Calculated properties

## Cu3Sn4 [C2/m, #12], sheared by +1.12% between the [100] and [010] axes
HSE12 results
theoretical band-gap energy: 0.00 eV

## amorphous silicon boron lithium oxide (Si0.54B0.4Li0.06O1.71)
r²SCAN+rVV10 results
remark: a learned potential made the glass
high-frequency relative permittivity (ε_∞): 2.21
static relative permittivity: 4.02

## Ca2Ta2O7 [C2/m, #12], evaluated at temperature T = 300 K
r2SCAN meta-GGA results
ω at 50% κ_ph accumulation (100 nm grains): 59 cm^-1
ω at 90% κ_ph accumulation (100 nm grains): 261 cm^-1

## LiAsO2 [P21/c, #14]
r²SCAN+rVV10 shifted to the HSE06 gap results
direct absorption edge (α = 1 μm⁻¹): 5.18 eV
theoretical absorption onset energy minus bandgap: 0.19 eV
direct absorption edge (α = 10 μm⁻¹): 5.35 eV
direct absorption coefficient at 589 nm: 0.00 per μm
limiting efficiency of a 0.5-micrometre-thick solar cell based on the direct absorption spectrum: 0.0 %

## CuHg2GaS4 [I-4]
r2SCAN meta-GGA results
F_vib(50 K): 32 meV/atom
F_vib(100 K): 26 meV/atom
F_vib(200 K): 3 meV/atom
F_vib(298 K): -30 meV/atom
F_vib(600 K): -174 meV/atom
F_vib(1000 K): -424 meV/atom

## LaRuIrP2 [P4/nmm, #129]
r2SCAN meta-GGA results
ε′(633 nm): 4.5
optical dielectric constant (imaginary part, 633 nm): 13

## Cs3Mn2Cl7 [I4/mmm, #139]
r²SCAN+U+rVV10 results
net magnetic moment μ: 0.00 μB per atom

## ordered RuGe0.5Si0.5 [P21, #4], temperature: 600, bands: hse06, carriers: holes, doping: 19
phonons at Γ and the response to a field (r²SCAN) results
static relative permittivity supplied to AMSET: 53.9
effective PO phonon energy ħω_PO: 37 meV

## Mg2TiIr5Si2 [P4/mbm, #127]
r2SCAN meta-GGA results
resistivity × MFP, worst axis: 87.0 ×10⁻¹⁶ Ω m²

## Sr2Cu3Zn5 [P-4m2]
r2SCAN meta-GGA results
reflectance at 450 nm: 62 %
reflectance at 550 nm: 75 %
reflectance at 633 nm: 78 %
reflectance at 650 nm: 79 %

## YMn2P2 [I4/mmm, #139]
r2SCAN meta-GGA results
resistivity × MFP, worst axis: 24.8 ×10⁻¹⁶ Ω m²

## BaCu2Ga [R-3m]
r2SCAN meta-GGA results
relative increase in electrical resistivity with temperature at 300 K: 0.34 % per K
electrical resistivity at 77 K: 4.8 uOhm cm
8 nm wire resistivity at 300 K along the best of three axes: 23 uOhm cm
300 K current-weighted mean free path of conduction electrons: 6.4 nm
Drude momentum relaxation time at 300 K: 8.1 fs
κ_e (Wiedemann–Franz, 300 K): 33 W/mK

## Sr2CuHfS5 [Cmc21, #36]
r2SCAN meta-GGA results
elastic stiffness C11: 126 GPa
elastic stiffness C12: 30.8 GPa
elastic stiffness C13: 37.8 GPa
elastic stiffness C22: 77.5 GPa
elastic stiffness C23: 37.3 GPa
elastic stiffness C33: 79.0 GPa

## SrCo6S8 [R-3, #148]
r2SCAN meta-GGA results
main component V_zz of the EFG tensor at Sr: -6.76 ×10²¹ V/m²
(V_xx − V_yy)/V_zz at the Sr site: 0.03
magnitude of e²qQ/h at the Sr site: 49.9 MHz
highest Sr NQR frequency: 8.31 MHz
main component V_zz of the EFG tensor at Co: -3.03 ×10²¹ V/m²
(V_xx − V_yy)/V_zz at the Co site: 0.19

## BaCu(CO3)F2 [P63/m, #176], evaluated at temperature T = 300 K
r2SCAN meta-GGA results
median phonon mean free path for heat conduction: 16 nm
median v_g of heat-carrying phonons: 2.4 km/s
κ-weighted median phonon relaxation time: 5.8 ps

## Ti2CN4 [P-3m1], on the lattice of Hf2CN4
DFT-LDA results
theoretical band-gap energy: 0.78 eV

## LaMn4Al8 [I4/mmm, #139]
r2SCAN meta-GGA results
V/N: 16.2 A^3/atom

## wolframite-type InVO4 [P2/c, #13], n-type conduction
HSE06+SOC results
maximum power factor per unit relaxation time (PF/τ) at 300 K: 10 ×10¹⁰ W/(m K² s)
maximum power factor per unit relaxation time (PF/τ) at 600 K: 23 ×10¹⁰ W/(m K² s)
maximum power factor per unit relaxation time (PF/τ) at 900 K: 31 ×10¹⁰ W/(m K² s)

## ZnBr3 [C2, #5]
DFT (PBEsol) results
lowest zone-centre optic mode frequency (negative when imaginary): 28.40 cm^-1
⟨ε_∞⟩: 3.820
isotropically averaged refractive index n(λ → ∞): 1.954

## KCuAm2S4 [Cmcm, #63]
r2SCAN meta-GGA results
Fermi-level density of states: 0.60 per eV per atom

## CaMn2Bi2 [P21/m, #11], evaluated at temperature T = 300 K
r2SCAN meta-GGA results
frequency below which phonons contribute 50% of κ_L: 31 cm^-1
frequency below which phonons contribute 90% of κ_L: 58 cm^-1

## Y3ScO6 [R-3, #148], zirconium substitutional on yttrium
DD-RSH-CAM results
ZPL (h⁺ capture at q = 0): 6.60 eV
lattice relaxation energy for hole capture by the 0 charge state: 1.23 eV
mean phonon energy E_ph for capture of a hole by the 0 charge state: 69 meV
lower bound on the Huang–Rhys factor S for hole capture in charge state 0: 17.8
classical barrier height E_b for nonradiative h⁺ capture at q = 0: 5.85 eV
emission peak energy for radiative hole capture in charge state 0: 5.37 eV

## FeNbO4 [Pnc2, #30]
DFT (PBEsol) results
remark: not the ground state
V/N: 10.8 A^3/atom
experiment: FeNbO4 (P2/c): volume = 10.82 Å³/atom (diffraction)

## Y2RhSn2 [C2/m, #12]
r2SCAN meta-GGA results
shear modulus of elasticity: 41.9 GPa
Young modulus: 108 GPa
Poisson's ratio: 0.29
theoretical density: 7.15 g cm⁻³
bulk modulus: 86.9 GPa
universal anisotropy factor A_U: 0.21